| formula | symmetry | method | result | measured |
|---|---|---|---|---|
| Hg2Mg4S3Se3 | No. 156 | r²SCANh | calculated minimum direct band gap 1.801 eV | - |
| BaAuIn2 | No. 63 | DFT (r2SCAN) | unscreened free-carrier plasma energy ħω_p 3.94 eV; unscreened plasma energy (minimum over polarisation directions) 3.33 eV; lowest volume plasmon energy E_p 9.71 eV; percentage of solar radiation absorbed by an opaque slab 42 %; daylight transmittance of a 10 nm film 24 %; spectral extent of optical hyperbolicity 0.00 eV | - |
| YBiO3 | No. 161 | HSE06 with spin-orbit coupling | E_g (HSE06+SOC) 3.96 eV; HSE06 spin splitting at the valence band maximum 0.000 meV; CB-edge spin splitting Δ_c from HSE06 308 meV; linear spin-splitting coefficient at the conduction band minimum (HSE06) 1.21 eV Å; HSE06 Rashba fraction of the CBM spin texture 65 %; fraction of the CBM spin texture along a single axis (HSE06) 98 % | YBiO3 (defective fluorite-type cubic, Fm-3m): smallest direct gap 3.6 eV (film, spectroscopic ellipsometry and optical transmission) |
| guyanaite (CrO(OH)) | No. 31 | r²SCAN+U | bulk modulus K 182 GPa | bulk modulus 191 GPa (300 K, synchrotron X-ray diffraction to 6.2 GPa) |